Calculated properties

Within DFT (LDA), ordered AlAs0.75P0.25 in P-43m is found to have a calculated band-gap energy of 1.20 eV. tetragonal RbCrF3 perovskite in I4/mcm was studied in DFT (r2SCAN), where its calculated minimum direct energy gap equals 1.61 eV. LiCuSb in F-43m (species: O2) was studied in DFT (r2SCAN), where its energy release (−ΔE) on reactive uptake of O2 equals 7.68 eV per molecule and its relative mass taken up as O2 in the first step equals 4.2 %. CaCd2As2 in P-3m1 (on the lattice of CaZn2As2) was studied in DFT (PBE), where its me* equals 0.08 m_e. Within DFT (r2SCAN), Sr2In2O5 in Ima2 (keeping the Ba2In2O5 lattice) is found to have a calculated Eg (direct) of 1.285 eV. Within PBEsol+DMFT at 600 K, paramagnetic, BaLaCrO4 in Cmc21 (double counting: following, kelvin: 600) is found to have a PM-phase electronic gap within DMFT of 2.3 eV, a largest long-lived local moment along one axis in paramagnetic DMFT of 2.9 Bohr magnetons and a largest unscreened (instantaneous) local moment along one axis within DMFT of 3.03 Bohr magnetons. Within r2SCAN+D3(BJ), a two-dimensional (2D) nanosheet of Bi2InSbTe6 in Pm (2L) is found to have a cleavage energy Ecl of 0.33 J/m². BaRu2P2 in I4/mmm was studied in DFT (PBE), where its net magnetization equals 0.00 Bohr magnetons per atom. Within PBE0@PBE, NaNCO in R3m (+0.75% biaxial strain in the (0001) plane) is found to have a calculated Eg (direct) of 6.881 eV. Within DFT (PBEsol), NaI in Fm-3m is found to have a K0 of 18 GPa. Experimentally, it has a bulk modulus of 17.9 GPa (4.2 K). Within r2SCAN+rVV10, ordered TlTe0.5S1.5 in Pnma is found to have a formation energy from the elements of -0.21 eV atom⁻¹. ThAuAl in P-62m was studied in r2SCAN+rVV10, where its net magnetization equals 0.00 Bohr magnetons per atom.